DFT results

| Crystal | Space group | Case | measured | Functional | Result |
|---|---|---|---|---|---|
| Cs2LiMnO4 | Cmc21 | - | - | r2SCAN+U | vibrational entropy (50 K) 37.6 J/(mol K); vibrational entropy (100 K) 89.6 J/(mol K); vibrational entropy (200 K) 168.8 J/(mol K); vibrational entropy (298 K) 228.0 J/(mol K); vibrational entropy (600 K) 350.4 J/(mol K); vibrational entropy (1000 K) 448.0 J/(mol K) |
| cubic TiV4Mo | F-43m, #216 | - | - | DFT (r2SCAN) | energy above hull 56 meV/atom; cohesive energy 4.84 eV/atom; states at Fermi level 1.86 per eV per atom; unenhanced Sommerfeld coefficient 26.40 mJ/(mol K²); density 6.71 g/cm³ |
| tetragonal diindium trisulfide (In2S3) | I41/amd, #141 | - | heat capacity 118 J/(mol K) (298.15 K) | DFT (r2SCAN) | isochoric heat capacity (50 K) 33.5 J/(mol K); isochoric heat capacity (100 K) 70.5 J/(mol K); isochoric heat capacity (200 K) 104.5 J/(mol K); isochoric heat capacity (298 K) 114.5 J/(mol K); isochoric heat capacity (600 K) 122.0 J/(mol K); isochoric heat capacity (1000 K) 124.0 J/(mol K) |
| Sn4As3 | R-3m | - | Sommerfeld coefficient 6.657 mJ/(mol K²) (in a structure assigned to a non-centrosymmetric group, from 0.37 to 2 K, by heat capacity, on a single crystal), superconducting temperature 1.2 K (laitakarite type) | Eliashberg theory (on r2SCAN's linear response, with PBEsol's spin-orbit correction) | Sommerfeld coefficient γ in r2SCAN, with any correction for spin-orbit coupling 7.43 mJ/(mol K²); superconducting temperature by anisotropic Eliashberg theory in r2SCAN, with any correction for spin-orbit coupling 1.0 K; electron-phonon coupling λ 0.51; superconducting temperature by isotropic Eliashberg theory 0.9 K; London penetration depth without defects in r2SCAN, with any correction for spin-orbit coupling 49 nm; coherence length without defects in r2SCAN, with any correction for spin-orbit coupling 896 nm |
| La8PtSn2 | C2/m | - | - | DFT (r2SCAN) | energy above hull 54 meV/atom; cohesive energy 4.58 eV/atom; states at Fermi level 0.92 per eV per atom; unenhanced Sommerfeld coefficient 23.9 mJ/(mol K²); density 7.12 g/cm³; formation energy with spin-orbit coupling -0.606 eV/atom |
| Al-doped Cu9Ga4 (Al on 2/16 Ga sites) | - | - | - | DFT (r2SCAN) | volume change on forming from the elements -9.21 %; heat of formation -0.132 eV/atom; energy above competing phases 0.00032 eV/atom |
| monoclinic Ba3AuO | C2/m, #12 | - | - | r2SCAN+rVV10 | energy above hull 111 meV/atom; cohesive energy 4.00 eV/atom; states at Fermi level 0.69 per eV per atom; unenhanced Sommerfeld coefficient 8.20 mJ/(mol K²); density 5.86 g/cm³; formation energy with spin-orbit coupling -1.337 eV/atom |
| orthorhombic CaRuCu | Imma, #74 | - | - | DFT (r2SCAN) | energy above hull 4 meV/atom; cohesive energy 4.16 eV/atom; states at Fermi level 0.43 per eV per atom; unenhanced Sommerfeld coefficient 3.00 mJ/(mol K²); density 6.62 g/cm³ |
| monoclinic Nb5W2Mo5 | C2/m, #12 | - | - | DFT (r2SCAN) | energy above hull 45 meV/atom; cohesive energy 6.43 eV/atom; states at Fermi level 0.51 per eV per atom; unenhanced Sommerfeld coefficient 14.5 mJ/(mol K²); density 10.98 g/cm³; formation energy with spin-orbit coupling -0.072 eV/atom |
| FeSn | - | - | - | DFT (r2SCAN) | volume change on forming from the elements -6.70 %; heat of formation 1.18 kJ/mol; energy above competing phases 1.18 kJ/mol |
| La4CoNi3 | Pmm2 | - | - | DFT (r2SCAN) | energy above hull 53 meV/atom; cohesive energy 4.46 eV/atom; states at Fermi level 0.75 per eV per atom; unenhanced Sommerfeld coefficient 14.24 mJ/(mol K²); density 7.24 g/cm³ |
| orthorhombic cobalt monoboride (CoB) | Pnma, #62 | [001]–[010] shear strain: +4.5% | unstrained CoB (Pnma): Sommerfeld coefficient 0.66 mJ/(mol K²) | PBEsol+DMFT | electronic heat capacity coefficient γ 0.750 mJ/(mol K²) |